First-principles data

Compound	Space group	System	Method	Result	experiment
TaNi6Sn	P4/mmm	-	r2SCAN	total magnetic moment per atom 0.00 Bohr magnetons per atom	-
In2O3	P-3m1	-	HSE06	total magnetic moment per atom 0.00 Bohr magnetons per atom	-
Ba4Ge4H	Pmc21	-	r2SCAN+rVV10	cell volume per atom 29.2 Å³ per atom	-
InGaO3	P6_3/mmc	-	PBE	cell volume per atom 12.0 Å³ per atom	volume = 11.42 Å³/atom (diffraction)
ordered InSb0.75P0.25	P-43m	-	mBJ	conduction-band effective mass 0.04 m_0	-
LaAl2Si2	P-3m1	(0001)-oriented surface	r2SCAN	surface formation energy 0.91 J m⁻²	-
hexagonal close-packed silver	-	-	r2SCAN	in-plane ρλ product 8.271 10⁻¹⁶ Ω m²; ρ0λ along c 8.880 10⁻¹⁶ Ω m²	-
AgCu2Ge	Fm-3m	-	AM05	N(E) within ~0.2 eV of EF 0.226 states/eV per atom; mean Fermi speed 10.43 10⁵ m/s	-
TlBi3O4I2	Amm2	gap: HSE06, wavelength: 1550, thickness: 500	PBE with spin-orbit coupling, by independent particles and with the shift to HSE06's gap, at long wavelengths	long-wavelength refractive index (IPA + SOC) 2.67; zero-frequency IPA birefringence including spin–orbit interaction 0.231	-
NbSbO4F2	I2_12_12_1	-	r2SCAN	cell volume per atom 18.1 Å³ per atom	-
ZrCoP	F-43m	-	r2SCAN	cell volume per atom 15.2 Å³ per atom	-
Li2CaGa2	I4/mmm	wavelength: 633, thickness: 10	PBE	lowest plasma energy Ep over electric-field directions 3.94 eV; lowest plasmon excitation energy 11.59 eV; L* colour parameter 81; spectral bandwidth of optical hyperbolicity 0.00 eV	-